compound & theory & Sommerfeld constant γ [mJ/(mol K²)] & observed \\
\hline
hexagonal OsB2 & PBEsol with the coupling to phonons & 3.77 & OsB2 (Pmmn): Sommerfeld coefficient 1.95 mJ/(mol K²) (below 10 K, by heat capacity, on a single crystal) \\